Computed values

When RbLiCrTe3 (space group P21/m) is calculated with r2SCAN+rVV10, the net magnetic moment μ is 0.45 μ_B/atom.
When Ba1 F8 Sr3 (space group Pm-3m) (at a temperature of 300 K) is calculated with r2SCAN meta-GGA, the κ_L is 5.6 W m-1 K-1, the k_L (no isotope scattering) is 5.6 W m-1 K-1, the lattice thermal conductivity at a grain size of 100 nm is 3.8 W m-1 K-1, the lattice contribution to the thermal diffusivity is 2.5 mm²/s, the C_V/V is 2.22 MJ/(m³ K) and the heat-capacity-weighted anharmonic linewidth (% of frequency) is 2.7.
We ran r2SCAN meta-GGA on Cu4 Sn1 (space group I4/m) (ε_biax = +0.8% in the (001) plane) and found that its lowest Γ-point phonon frequency excluding acoustic modes (imaginary reported as negative) is 98.12 cm^-1.
When S4 Sc5 Se1 (space group Immm) (-1.5% strain along [100], no Poisson relaxation) is calculated with r2SCAN meta-GGA, the mean NN distance is 2.582 Å, the shortest bond length from S to its first coordination sphere is 2.551 Å and the longest S–X distance (X = first-shell neighbor) is 2.636 Å.
When the β-AlGa0.75In0.25O3/β-Ga2O3 interface grown on β-Al0.25Ga1.75O3(−201) is calculated with a dielectric-dependent hybrid + spin-orbit coupling, the CBM of β-Ga2O3 relative to β-AlGa0.75In0.25O3 is -0.640 eV, the theoretical E_g(β-AlGa0.75In0.25O3) is 5.776 eV and the theoretical E_g(β-Ga2O3) is 5.118 eV.
We ran r2SCAN's bands fitted to HSE06's (with spin-orbit coupling) on MgZnAsI (space group P-3m1) (temperature: 900, bands: hse06, carriers: holes, doping: 19) and found that its SOC-included HSE06 gap of the input bands is 1.45 eV.
When O14 P2 Pb2 Te2 Zn3 (space group P21/c) is calculated with r2SCAN meta-GGA, the C46 is 1.0 GPa.
When As1 Bi1 La3 Sb1 (space group C2/c) (under an applied pressure of 2 GPa) is calculated with DFT (PBEsol) (remark: without LO-TO splitting), the ω_max(Γ) is 157 cm^-1.
When a Br8 Li2 Sn3(20-1) slab (space group C2/m) is calculated with r2SCAN meta-GGA (remark: perhaps lowered by a distortion), the specific surface energy is 0.06 J/m².
We ran r2SCAN meta-GGA on fergusonite YTaO4 (space group C2/c) and found that its average linear thermal expansivity at T = 300 K is 7.9 ppm/K, its linear thermal expansivity α averaged over the range 300–1000 K is 9.1 ppm/K, its direction-averaged linear thermal expansivity at 300 K from a full quasi-harmonic calculation is 8.5 ppm/K, its thermodynamic Gruneisen parameter (300 K) is 1.46, its thermal pressure coefficient at 300 K is 3.7 MPa/K and its ZPE-induced relative change in equilibrium volume is 0.63 % of volume. In the lab, it shows a linear thermal expansion coefficient of 10 10⁻⁶/K (polycrystal, 298 to 1673 K, push-rod dilatometry).
When F9 Sr4 (space group I4/mmm) is calculated with r2SCAN + spin-orbit coupling, the magnetocrystalline anisotropy energy per unit volume is 0.047 MJ/m³, the magnetocrystalline anisotropy energy is 0.058 meV per magnetic atom and the spin magnetisation is 0.06 T.
When C30H30N6O4 (space group P-1) is calculated with r2SCAN+rVV10, the N 2p orbital occupancy per atom is 3.5 and the N 2p-band center vs. VBM (occupied states) is -4.83 eV.
We ran DFT (PBEsol) on As1 Cu4 (space group I4/m) (-1.2% [110] uniaxial strain) and found that its lowest Γ-point phonon frequency excluding acoustic modes (imaginary reported as negative) is 117.0 cm^-1.
When Cd1 Mg1 O3 Zn1 (space group P1) is calculated with DFT (PBEsol), the V/N is 13.1 Å3/atom.
We ran DFT (PBEsol) on the (100) surface of Pb7Se6Te (space group C2/m) (13.6 Å film) and found that its conduction band minimum below the vacuum level is 3.73 eV.
When B6 Mo5 (space group Cmmm) is calculated with DFT (PBEsol), the E_form is -0.51 eV/atom.
When an As2 Ge3 Se6(01-111) slab (space group R-3m) (terminated by Se over Ge3As2Se4) is calculated with r2SCAN+rVV10, the azimuthally averaged tensile surface stress is -0.5 N/m.
When Bi8 Co1 O32 V7 (space group P1) is calculated with r2SCAN meta-GGA, the net magnetic moment μ is 0.00 μ_B/atom.
We ran HSE06 + spin-orbit coupling on conduction electrons in Ba3 Ga2 Hf1 O8 (space group P-3m1) and found that its thermoelectric power at 600 K and a carrier density of 1e+18 cm⁻³ is -469 μV K⁻¹, its thermoelectric power at 600 K and a carrier density of 1e+19 cm⁻³ is -275 μV K⁻¹ and its thermoelectric power at 600 K and a carrier density of 1e+20 cm⁻³ is -108 μV K⁻¹.
When In replacing Ge (In_Ge) in non-crystalline GeO2 (site average) is calculated with HSE06 hybrid DFT (remark: this method missed its lab check; a learned potential made the glass; only 1 of 6 sites gave a value), the vertical charge transition level above the VBM, charge -2 to -1 is 4.22 eV and the vertical transition level (-2 → -1), depth below the conduction band minimum is 1.19 eV.
When Ba2 Ca1 F12 Ni3 (space group R-3m) is calculated with r2SCAN+U, the E above hull is 92 meV per atom and the density is 4.74 g/cm^3.
We ran r2SCAN meta-GGA on Al1 Cd1 I1 O6 (space group P-31c) (at a temperature of 600 K) and found that its wavenumber below which modes carry 50% of the heat in a polycrystal with 100 nm grains is 85 cm^-1 and its wavenumber below which modes carry 90% of the heat in a polycrystal with 100 nm grains is 342 cm^-1.
We ran r2SCAN+rVV10 and r2SCAN on Ga2 S1 Te3 Zn1 (space group P1) and found that its electron Fröhlich parameter α_e is 0.331, its electron polaron binding energy is 9.3 meV, its conduction-band polaron mass is 0.23 m_0, its Fröhlich polaron coupling constant for holes is 0.516 and its binding energy of the hole polaron is 14 meV.
When an Al2 Ga4 La3(100) slab (space group C2/m) (terminated by La over Ga) is calculated with r2SCAN meta-GGA, the vacuum work function is 2.54 eV.